{"compound": "cubic intermetallic NbVW₂", "space_group": "No. 225", "method": "PET-OMAD-S (machine-learned potential)", "wavenumber of the lowest-lying optical phonon at the Brillouin zone centre (negative if imaginary) [1/cm]": 138.9, "mean linear expansion coefficient α at 300 K [ppm/K]": 5.917, "thermodynamic Grüneisen parameter γth at 300 K": 1.589, "CP(T = 300 K) [J/(mol K)]": 94.08, "entropy (298.15 K) [J/(mol K)]": 126.24}
{"compound": "SrSnO3", "space_group": "Cmcm", "method": "DFT (PBEsol)", "wavenumber of the lowest-lying optical phonon at the Brillouin zone centre (negative if imaginary) [1/cm]": 88.57, "mean linear expansion coefficient α at 300 K [ppm/K]": 8.851, "thermodynamic Grüneisen parameter γth at 300 K": 1.405, "CP(T = 300 K) [J/(mol K)]": 102.70, "entropy (298.15 K) [J/(mol K)]": 106.70}
{"compound": "4H-Cu", "space_group": "No. 194", "lab value": "Cu (Fm-3m): linear thermal expansion coefficient 16.7 10⁻⁶/K (298 K), Grüneisen parameter 1.96 (derived from expansion, compressibility and heat capacity), standard entropy 33.2 J/(mol K) (298 K); Cu (fcc, Fm-3m): heat capacity 24.5 J/(mol K) (293 K)", "method": "r2SCAN meta-GGA", "wavenumber of the lowest-lying optical phonon at the Brillouin zone centre (negative if imaginary) [1/cm]": 77.48, "mean linear expansion coefficient α at 300 K [ppm/K]": 14.41, "thermodynamic Grüneisen parameter γth at 300 K": 2.035, "CP(T = 300 K) [J/(mol K)]": 24.32, "entropy (298.15 K) [J/(mol K)]": 31.90}
{"compound": "rhombohedral InAl₅Sb₆ (indium aluminum antimonide)", "space_group": "No. 146", "method": "r2SCAN meta-GGA", "wavenumber of the lowest-lying optical phonon at the Brillouin zone centre (negative if imaginary) [1/cm]": 46.07, "mean linear expansion coefficient α at 300 K [ppm/K]": 4.451, "thermodynamic Grüneisen parameter γth at 300 K": 0.570, "CP(T = 300 K) [J/(mol K)]": 276.2, "entropy (298.15 K) [J/(mol K)]": 409.1}
{"compound": "CsTe", "space_group": "Pbam", "method": "DFT (PBEsol)", "wavenumber of the lowest-lying optical phonon at the Brillouin zone centre (negative if imaginary) [1/cm]": 22.02, "mean linear expansion coefficient α at 300 K [ppm/K]": 39.86, "thermodynamic Grüneisen parameter γth at 300 K": 1.698, "CP(T = 300 K) [J/(mol K)]": 52.38, "entropy (298.15 K) [J/(mol K)]": 113.62}
{"compound": "orthorhombic ordered AlP₀.₈As₀.₂", "space_group": "No. 44", "method": "PET-OMAD-S (machine-learned potential)", "wavenumber of the lowest-lying optical phonon at the Brillouin zone centre (negative if imaginary) [1/cm]": 83.94, "mean linear expansion coefficient α at 300 K [ppm/K]": 2.525, "thermodynamic Grüneisen parameter γth at 300 K": 0.361, "CP(T = 300 K) [J/(mol K)]": 42.06, "entropy (298.15 K) [J/(mol K)]": 46.48}
{"compound": "tetragonal MgSnP₂ (magnesium tin phosphide)", "space_group": "No. 122", "method": "DFT (PBEsol)", "wavenumber of the lowest-lying optical phonon at the Brillouin zone centre (negative if imaginary) [1/cm]": 79.86, "mean linear expansion coefficient α at 300 K [ppm/K]": 3.247, "thermodynamic Grüneisen parameter γth at 300 K": 0.398, "CP(T = 300 K) [J/(mol K)]": 88.92, "entropy (298.15 K) [J/(mol K)]": 115.72}
{"compound": "cubic ordered Ta₀.₅Nb₀.₅", "space_group": "No. 227", "method": "PET-OMAD-S (machine-learned potential)", "wavenumber of the lowest-lying optical phonon at the Brillouin zone centre (negative if imaginary) [1/cm]": 113.0, "mean linear expansion coefficient α at 300 K [ppm/K]": 7.931, "thermodynamic Grüneisen parameter γth at 300 K": 1.680, "CP(T = 300 K) [J/(mol K)]": 24.47, "entropy (298.15 K) [J/(mol K)]": 40.53}
{"compound": "orthorhombic MgP₂ (magnesium phosphide)", "space_group": "No. 33", "method": "DFT (PBEsol)", "wavenumber of the lowest-lying optical phonon at the Brillouin zone centre (negative if imaginary) [1/cm]": 61.98, "one-third of the trace of the high-frequency dielectric tensor": 7.844, "mean linear expansion coefficient α at 300 K [ppm/K]": 1.920, "thermodynamic Grüneisen parameter γth at 300 K": 0.210, "CP(T = 300 K) [J/(mol K)]": 64.08, "entropy (298.15 K) [J/(mol K)]": 74.58}
{"compound": "tetragonal TiSi₄C₅", "space_group": "No. 119", "method": "DFT (PBEsol)", "wavenumber of the lowest-lying optical phonon at the Brillouin zone centre (negative if imaginary) [1/cm]": 150.1, "mean linear expansion coefficient α at 300 K [ppm/K]": 1.746, "thermodynamic Grüneisen parameter γth at 300 K": 0.481, "CP(T = 300 K) [J/(mol K)]": 147.9, "entropy (298.15 K) [J/(mol K)]": 111.3}
{"compound": "tetragonal HfAlC₂ (hafnium aluminum carbide)", "space_group": "No. 123", "method": "r2SCAN meta-GGA", "wavenumber of the lowest-lying optical phonon at the Brillouin zone centre (negative if imaginary) [1/cm]": 193.3, "mean linear expansion coefficient α at 300 K [ppm/K]": 9.791, "CTE perpendicular to c at 300 K [ppm/K]": 9.314, "CTE ∥ c at 300 K [ppm/K]": 10.74, "thermodynamic Grüneisen parameter γth at 300 K": 2.135, "CP(T = 300 K) [J/(mol K)]": 81.76}
{"compound": "otavite (CdCO₃)", "lab value": "linear thermal expansion coefficient -2.13 10⁻⁶/K (along a), heat capacity 82.4 J/(mol K) (298 K), standard entropy 25.2 cal/(mol K) (298 K)", "method": "r2SCAN meta-GGA", "wavenumber of the lowest-lying optical phonon at the Brillouin zone centre (negative if imaginary) [1/cm]": 90.00, "mean linear expansion coefficient α at 300 K [ppm/K]": 7.372, "thermodynamic Grüneisen parameter γth at 300 K": 0.958, "CP(T = 300 K) [J/(mol K)]": 80.90, "entropy (298.15 K) [J/(mol K)]": 96.50}
{"compound": "orthorhombic ordered Hf₀.₅Zr₀.₂₅Ti₀.₂₅O₂", "space_group": "No. 35", "method": "DFT (PBEsol)", "wavenumber of the lowest-lying optical phonon at the Brillouin zone centre (negative if imaginary) [1/cm]": 79.51, "mean linear expansion coefficient α at 300 K [ppm/K]": 4.064, "thermodynamic Grüneisen parameter γth at 300 K": 0.998, "CP(T = 300 K) [J/(mol K)]": 57.96, "entropy (298.15 K) [J/(mol K)]": 57.90}
{"compound": "monoclinic Sr₂Nb₂O₇ (strontium niobium oxide)", "space_group": "No. 12", "lab value": "Sr2Nb2O7 (Cmc21): heat capacity 216.6 J/(mol K) (298.15 K), standard entropy 238.5 J/(mol K) (298.15 K, relaxation calorimetry), refractive index 2.17 (at 589 nm, greatest principal value)", "method": "DFT (PBEsol)", "wavenumber of the lowest-lying optical phonon at the Brillouin zone centre (negative if imaginary) [1/cm]": 84.75, "one-third of the trace of the high-frequency dielectric tensor": 3.465, "thermodynamic Grüneisen parameter γth at 300 K": 0.597, "CP(T = 300 K) [J/(mol K)]": 215.7, "entropy (298.15 K) [J/(mol K)]": 254.8, "direction-averaged n(0)": 1.861}
{"compound": "hexagonal SrTl₂P₂ (strontium thallium phosphide)", "space_group": "No. 194", "method": "r2SCAN meta-GGA", "wavenumber of the lowest-lying optical phonon at the Brillouin zone centre (negative if imaginary) [1/cm]": 23.89, "mean linear expansion coefficient α at 300 K [ppm/K]": 13.11, "CTE perpendicular to c at 300 K [ppm/K]": 13.12, "CTE ∥ c at 300 K [ppm/K]": 13.07, "thermodynamic Grüneisen parameter γth at 300 K": 1.295, "CP(T = 300 K) [J/(mol K)]": 120.35}
{"compound": "hcp Ir", "lab value": "Ir (Fm-3m): linear thermal expansion coefficient 6.63 10⁻⁶/K (273 to 373 K), linear thermal expansion coefficient 6.5 10⁻⁶/K (273 to 373 K), Grüneisen parameter 1.97; Ir (fcc, Fm-3m): linear thermal expansion coefficient 6.4 10⁻⁶/K, heat capacity 24.9 J/(mol K) (298 K)", "method": "r2SCAN meta-GGA", "wavenumber of the lowest-lying optical phonon at the Brillouin zone centre (negative if imaginary) [1/cm]": 123.7, "mean linear expansion coefficient α at 300 K [ppm/K]": 6.952, "CTE perpendicular to c at 300 K [ppm/K]": 6.897, "CTE ∥ c at 300 K [ppm/K]": 7.061, "thermodynamic Grüneisen parameter γth at 300 K": 2.725, "CP(T = 300 K) [J/(mol K)]": 25.27}
{"compound": "tetragonal MgAg₂SiS₄", "space_group": "No. 121", "method": "PET-OMAD-S (machine-learned potential)", "wavenumber of the lowest-lying optical phonon at the Brillouin zone centre (negative if imaginary) [1/cm]": 53.62, "mean linear expansion coefficient α at 300 K [ppm/K]": 8.463, "thermodynamic Grüneisen parameter γth at 300 K": 0.944, "CP(T = 300 K) [J/(mol K)]": 177.84, "entropy (298.15 K) [J/(mol K)]": 256.64}
{"compound": "tetragonal CsLiSe (cesium lithium selenide)", "space_group": "No. 129", "method": "PET-OMAD-S (machine-learned potential)", "wavenumber of the lowest-lying optical phonon at the Brillouin zone centre (negative if imaginary) [1/cm]": 59.99, "mean linear expansion coefficient α at 300 K [ppm/K]": 28.31, "CTE perpendicular to c at 300 K [ppm/K]": 32.26, "CTE ∥ c at 300 K [ppm/K]": 20.40, "thermodynamic Grüneisen parameter γth at 300 K": 1.228, "CP(T = 300 K) [J/(mol K)]": 72.69}
{"compound": "monoclinic SrWO₄ (strontium tungsten oxide)", "space_group": "No. 13", "lab value": "SrWO4 (I41/a): linear thermal expansion coefficient 5.86 10⁻⁶/K (in the basal plane, 303 K, quoted from Deshpande and Suryanarayana), heat capacity 125.5 J/(mol K) (298 K), standard entropy 134 J/(mol K) (298 K)", "method": "PET-OMAD-S (machine-learned potential)", "wavenumber of the lowest-lying optical phonon at the Brillouin zone centre (negative if imaginary) [1/cm]": 74.38, "mean linear expansion coefficient α at 300 K [ppm/K]": 14.48, "thermodynamic Grüneisen parameter γth at 300 K": 1.447, "CP(T = 300 K) [J/(mol K)]": 117.06, "entropy (298.15 K) [J/(mol K)]": 133.08}
{"compound": "orthorhombic SbNO", "space_group": "No. 24", "method": "DFT (PBEsol)", "wavenumber of the lowest-lying optical phonon at the Brillouin zone centre (negative if imaginary) [1/cm]": 138.4, "CP(T = 300 K) [J/(mol K)]": 56.34, "entropy (298.15 K) [J/(mol K)]": 72.06}
{"compound": "cubic ZrSeTe", "space_group": "No. 216", "method": "PET-OMAD-S (machine-learned potential)", "wavenumber of the lowest-lying optical phonon at the Brillouin zone centre (negative if imaginary) [1/cm]": 60.45, "mean linear expansion coefficient α at 300 K [ppm/K]": 13.00, "thermodynamic Grüneisen parameter γth at 300 K": 0.917, "CP(T = 300 K) [J/(mol K)]": 72.96, "entropy (298.15 K) [J/(mol K)]": 120.30}
{"compound": "trigonal CaMg₂Sb₂ (calcium magnesium antimonide)", "space_group": "No. 164", "system": "at p = 2 GPa", "method": "DFT (PBEsol)", "wavenumber of the lowest-lying optical phonon at the Brillouin zone centre (negative if imaginary) [1/cm]": 81.89, "mean linear expansion coefficient α at 300 K [ppm/K]": 11.79, "CTE perpendicular to c at 300 K [ppm/K]": 10.12, "CTE ∥ c at 300 K [ppm/K]": 15.13, "thermodynamic Grüneisen parameter γth at 300 K": 1.220, "CP(T = 300 K) [J/(mol K)]": 119.00}
{"compound": "W2IrRu", "space_group": "P4/mmm", "method": "r2SCAN meta-GGA", "wavenumber of the lowest-lying optical phonon at the Brillouin zone centre (negative if imaginary) [1/cm]": 105.7, "mean linear expansion coefficient α at 300 K [ppm/K]": 6.522, "thermodynamic Grüneisen parameter γth at 300 K": 2.466, "CP(T = 300 K) [J/(mol K)]": 98.92, "entropy (298.15 K) [J/(mol K)]": 143.92}
{"compound": "tetragonal Hf₃C₂N", "space_group": "No. 139", "method": "DFT (PBEsol)", "wavenumber of the lowest-lying optical phonon at the Brillouin zone centre (negative if imaginary) [1/cm]": 136.7, "mean linear expansion coefficient α at 300 K [ppm/K]": 5.415, "thermodynamic Grüneisen parameter γth at 300 K": 1.637, "CP(T = 300 K) [J/(mol K)]": 115.68, "entropy (298.15 K) [J/(mol K)]": 123.06}
{"compound": "trigonal Sc₂YN₃ (scandium yttrium nitride)", "space_group": "No. 164", "method": "DFT (PBEsol)", "wavenumber of the lowest-lying optical phonon at the Brillouin zone centre (negative if imaginary) [1/cm]": 152.5, "mean linear expansion coefficient α at 300 K [ppm/K]": 8.302, "CTE perpendicular to c at 300 K [ppm/K]": 8.527, "CTE ∥ c at 300 K [ppm/K]": 7.851, "thermodynamic Grüneisen parameter γth at 300 K": 1.817, "CP(T = 300 K) [J/(mol K)]": 119.52}
{"compound": "HfSn2GeO8", "space_group": "C2/m", "method": "PET-OMAD-S (machine-learned potential)", "wavenumber of the lowest-lying optical phonon at the Brillouin zone centre (negative if imaginary) [1/cm]": 82.90, "mean linear expansion coefficient α at 300 K [ppm/K]": 4.125, "thermodynamic Grüneisen parameter γth at 300 K": 0.899, "CP(T = 300 K) [J/(mol K)]": 226.1, "entropy (298.15 K) [J/(mol K)]": 218.9}
{"compound": "L11 PtPd", "method": "r2SCAN meta-GGA", "wavenumber of the lowest-lying optical phonon at the Brillouin zone centre (negative if imaginary) [1/cm]": 103.2, "mean linear expansion coefficient α at 300 K [ppm/K]": 10.20, "CTE perpendicular to c at 300 K [ppm/K]": 8.712, "CTE ∥ c at 300 K [ppm/K]": 13.19, "thermodynamic Grüneisen parameter γth at 300 K": 2.563, "CP(T = 300 K) [J/(mol K)]": 51.54}
{"compound": "tetragonal ordered Sc₀.₈Al₀.₂N", "space_group": "No. 87", "method": "DFT (PBEsol)", "wavenumber of the lowest-lying optical phonon at the Brillouin zone centre (negative if imaginary) [1/cm]": 103.9, "mean linear expansion coefficient α at 300 K [ppm/K]": 9.768, "CTE perpendicular to c at 300 K [ppm/K]": 6.311, "CTE ∥ c at 300 K [ppm/K]": 16.68, "thermodynamic Grüneisen parameter γth at 300 K": 2.192, "CP(T = 300 K) [J/(mol K)]": 38.18}
{"compound": "trigonal In₂GaN₃ (indium gallium nitride)", "space_group": "No. 164", "method": "PET-OMAD-S (machine-learned potential)", "wavenumber of the lowest-lying optical phonon at the Brillouin zone centre (negative if imaginary) [1/cm]": 107.5, "mean linear expansion coefficient α at 300 K [ppm/K]": 14.71, "CTE perpendicular to c at 300 K [ppm/K]": 15.32, "CTE ∥ c at 300 K [ppm/K]": 13.48, "thermodynamic Grüneisen parameter γth at 300 K": 2.623, "CP(T = 300 K) [J/(mol K)]": 131.40}
{"compound": "CaMgSi", "space_group": "P4/nmm", "method": "DFT (PBEsol)", "wavenumber of the lowest-lying optical phonon at the Brillouin zone centre (negative if imaginary) [1/cm]": 139.2, "mean linear expansion coefficient α at 300 K [ppm/K]": 15.20, "CTE perpendicular to c at 300 K [ppm/K]": 16.32, "CTE ∥ c at 300 K [ppm/K]": 12.95, "thermodynamic Grüneisen parameter γth at 300 K": 1.394, "CP(T = 300 K) [J/(mol K)]": 70.41}
{"compound": "orthorhombic intermetallic Mo₂RhCu", "space_group": "No. 47", "method": "PET-OMAD-S (machine-learned potential)", "wavenumber of the lowest-lying optical phonon at the Brillouin zone centre (negative if imaginary) [1/cm]": 91.39, "mean linear expansion coefficient α at 300 K [ppm/K]": 9.534, "thermodynamic Grüneisen parameter γth at 300 K": 2.401, "CP(T = 300 K) [J/(mol K)]": 96.12, "entropy (298.15 K) [J/(mol K)]": 128.44}
{"compound": "cubic TiSe₂ (titanium selenide)", "space_group": "No. 227", "method": "DFT (PBEsol)", "wavenumber of the lowest-lying optical phonon at the Brillouin zone centre (negative if imaginary) [1/cm]": 86.61, "mean linear expansion coefficient α at 300 K [ppm/K]": 14.79, "thermodynamic Grüneisen parameter γth at 300 K": 1.176, "CP(T = 300 K) [J/(mol K)]": 71.73, "entropy (298.15 K) [J/(mol K)]": 101.94}